{"formula": "wolframite-type MgWO4", "sg": "P2/c", "experiment": "band gap = 4.06 eV (wolframite, monoclinic)", "xc": "QSGW", "calculated smallest direct gap [eV]": 6.353}
{"formula": "orthorhombic Sr₇TiN₆", "sg": "Pbcn, #60", "xc": "r²SCAN", "bulk modulus [GPa]": 68}
{"formula": "KSrIrO3", "sg": "C2/m", "xc": "r²SCAN", "sizes of spin moments (with spin-orbit coupling, Ir) [μB]": 0.78, "sizes of spin moments (with spin-orbit coupling, O) [μB]": 0.20}
{"formula": "tetragonal Mn₂FeSnN", "sg": "P4/mmm, #123", "xc": "r²SCAN", "calculated band gap with spin-orbit coupling [eV]": 0.00}